DFT results

With r²SCAN, we obtain for HfCuGa in P63/mmc a real permittivity ε′ at 633 nm of -0.34 and an Im(ε) at 633 nm of 16. With r²SCAN, we obtain for EuV2O6(IO3) in Pbcm a total magnetic moment per atom of 0.46 μ_B/atom. Calculations on KLuO2 in P63/mmc (sheared by +6.75% between the [1-100] and [11-20] axes) with r²SCAN yield a min. optical phonon freq. at Γ (imag. as negative) of 40.91 cm⁻¹. With r²SCAN, we obtain for Ca3Pt4Zn4 in Immm a width of the energy range where the principal components of Re ε differ in sign of 0.00 eV and a mean imaginary part of the interband dielectric function from 800 to 2500 nm of 32. With r²SCAN, we obtain for LiCe2PuS5 in Cmc21 an energy above hull (E_hull) of 51 meV/atom, a cohesion energy of 5.21 eV per atom, a density of 5.68 g cm⁻³ and an energy of formation including the spin-orbit interaction of -2.147 eV per atom. With r²SCAN, we obtain for Ag2MgPdF6 in C2/m (remark: has imaginary modes) a most imaginary phonon frequency of -33 cm⁻¹, an upper limit of the phonon spectrum of 595 cm⁻¹ and a highest LO phonon frequency at Γ of 595 cm⁻¹. With r2SCAN + spin-orbit coupling, we obtain for TiCoRuGe in F-43m a magnetocrystalline anisotropy constant of -0.18 MJ/m³ and a magnetic anisotropy energy (MAE) of -0.061 meV per magnetic atom. Calculations on a pair made of a Ge-for-Al substitution and a Si-for-Al substitution (Ge_{Al}–Si_{Al}) in AlN with PBE0 yield a pair binding energy (Ge_{Al}^• + Si_{Al}^• -> (Ge_{Al}–Si_{Al})^••, > 0 is attractive) of -0.58 eV, a pair binding energy (Ge_{Al}′ + Si_{Al}^• -> (Ge_{Al}–Si_{Al})^×, > 0 is attractive) of 0.80 eV and a pair binding energy (Ge_{Al}′ + Si_{Al}′ -> (Ge_{Al}–Si_{Al})′′, > 0 is attractive) of 1.13 eV. Calculations on Ba2PdF6 in Cmce with r2SCAN + spin-orbit coupling yield a magnitude of the valence-band spin splitting of 0.00 meV, an α (VB spin splitting) of 0.00 eV Å, a spin splitting of the conduction band of 0.00 meV and a spin-splitting strength α in the conduction band of 0.00 eV Å. Calculations on BeGaVO4 in Cmcm with r2SCAN+U shifted to the HSE06 gap yield a direct-transition absorption onset at α = 1 × 10⁴ cm⁻¹ of 3.57 eV, a calculated energy difference ΔE (absorption onset minus band gap) of 0.20 eV, a direct-transition absorption onset at α = 10 × 10⁴ cm⁻¹ of 4.95 eV, an absorption coefficient at 589 nm from direct transitions of 0.00 per μm and a η_max of an ideal 0.5 μm thick solar cell (direct transitions only) of 0.9 %. Calculations on interstitial Ge in Mg2GeSe4 in Pnma with r2SCAN with HSE06 band edges (remark: further charges may be stable) yield an E_ZPL (hole capture, initial charge 0) of 1.55 eV, a Franck–Condon shift for hole capture at charge 0 of 0.91 eV, an emission maximum assuming radiative hole capture by a center of charge 0 of 0.63 eV and a luminescence band width at room temperature for capture of a hole by the defect with charge 0 of 0.52 eV. With r2SCAN+rVV10, we obtain for a Pb-for-Ga substitution (Pb_{Ga}) (next to 3 As and 1 P) in Ga8PAs7 in I-42m (site fraction 1/16) (remark: doubtful) a substitutional energy of 2.05 eV. With r2SCAN+rVV10 with HSE06 band edges, we obtain for P63/mmc PtSn(10-10) on P63/mmc AgAlO2(10-10) (remark: this method failed a lab check: a barrier's change between two metals on one substrate) a Schottky barrier height for electrons of 0.489 eV and a Schottky barrier height for holes of 2.39 eV. Calculations on chalcopyrite AgInSe2 in I-42d with PET-OMAD-S (machine-learned potential) (remark: without LO-TO splitting) yield an ω_max(Γ) of 202 cm⁻¹. In the lab, it shows a highest zone-centre phonon of 219 cm⁻¹ (single crystal, polarised far-infrared reflectivity at room temperature). Calculations on BaPb2Ti2O7 in R32 with r2SCAN shifted to the HSE06 gap + spin-orbit coupling yield a direct-transition absorption onset at α = 1 × 10⁴ cm⁻¹ of 4.52 eV, a calculated energy difference ΔE (absorption onset minus band gap) of 0.43 eV, a direct-transition absorption onset at α = 10 × 10⁴ cm⁻¹ of 4.63 eV, an absorption coefficient at 589 nm from direct transitions of 0.00 per μm and a η_max of an ideal 0.5 μm thick solar cell (direct transitions only) of 0.0 %. With BEEF-vdW, we obtain for MgAu2SiSe4 in I-42m a min. optical phonon freq. at Γ (imag. as negative) of -38.79 cm⁻¹. With LDA, we obtain for rocksalt NiO ((001)-plane biaxial strain: -0.8%) (remark: not the ground state; doubtful) a V/N of 8.2 Å³/atom. As measured, unstrained NiO (Fm-3m) has a volume of 9.08 Å³/atom (diffraction). Calculations on V2Mo2C3 in C2/m with r²SCAN yield a single-crystal elastic constant C46 of 3.4 GPa. With HSE06+D3, we obtain for Xe in Fm-3m (initially FCC) an a of 6.616 Å, a density of 3.012 g cm⁻³, a mean nearest-neighbor separation of 4.678 Å and a minimum pair distance r_min around Xe sites of 4.678 Å. Measurements on it find a = 6.24 Å (fcc, 88 K). Measurements on Xe (fcc, Fm-3m) find a density of 3.78 g/cm³. With HISS, we obtain for LiLa2CuO2S2 in P-4m2 (+0.8% biaxial strain in the (100) plane) a calculated VBM–CBM gap of 3.76 eV. Calculations on Ba2ErSbO6 in Fm-3m with r2SCAN0 yield an ε(0) of 18.7. Calculations on Pd8Au2Hg in C2/m with r²SCAN yield an E_f of -0.10 eV per atom. Calculations on Cu3MoO6 in P1 with r2SCAN+U yield an E_f of -1.17 eV per atom. Calculations on CsBiSeTe in R3m with PBEsol yield an E_f of -0.69 eV per atom.